We ran r2SCAN on calcium zirconium vanadium oxide (CaZrV2O8) in I-4m2, #119 and found that its calculated density is 3.97 g/cm^3, its E_hull (compound itself excluded from the hull) is -11 meV/atom and its E_coh per atom is 6.39 eV per atom.
We ran r2SCAN on Rb2O3(ClO4) in P21/m and found that its calculated bandgap is 1.79 eV.
We ran AM05 on O substituting for N (site 2 of 2) in Zr4CN3 in R-3m (16.7% O) and found that its near-Fermi-level density of states (DOS, window half-width ≈ 0.4 eV) is 0.320 states/eV per atom.
We ran PBEsol on cadmium sulfide (CdS) in P6_3mc, #186 (remark: without LO-TO splitting) and found that its maximum zone-center phonon frequency (no LO-TO splitting) is 297 1/cm. In the lab, CdS (F-43m) shows a highest zone-centre phonon of 246 cm⁻¹ (film, 4.1 nm, 100 K, in situ resonant Raman).